Calculated properties

- Nb2TiN3 (space group No. 187): r2SCAN elastic constant C33 796.4 GPa, elastic constant C44 157.6 GPa, Drude plasma energy (mean over directions) 2.703 eV, Drude plasma energy (in the basal plane) 3.161 eV, Drude plasma energy (along c) 1.390 eV, resistivity times mean free path, ρλ (mean over directions) 21.10 10⁻¹⁶ Ω m²
- MoNb3N4 (space group No. 187): r2SCAN elastic constant C33 651.5 GPa, elastic constant C44 165.0 GPa, Poisson's ratio (Hill average) 0.263, longitudinal speed of sound in a polycrystal 8.351 km/s, transverse speed of sound in a polycrystal 4.736 km/s, elastic Debye temperature 715.9 K
- Ni2YB2C (space group No. 139): PBEsol elastic constant C33 283.6 GPa, elastic constant C44 63.71 GPa, Poisson's ratio (Hill average) 0.325, longitudinal speed of sound in a polycrystal 6.954 km/s, transverse speed of sound in a polycrystal 3.539 km/s, elastic Debye temperature 538.3 K; vs measured: C33 256.1 GPa (77 K, ultrasonic phase method), C44 67 GPa (300 K, time of flight), Debye temperature 537 K (calorimetric, specific heat)
- VTi2CN2 (space group No. 139): r2SCAN elastic constant C33 542.6 GPa, elastic constant C44 180.3 GPa, Drude plasma energy (mean over directions) 5.754 eV, Drude plasma energy (in the basal plane) 6.802 eV, Drude plasma energy (along c) 2.608 eV, resistivity times mean free path, ρλ (mean over directions) 8.439 10⁻¹⁶ Ω m²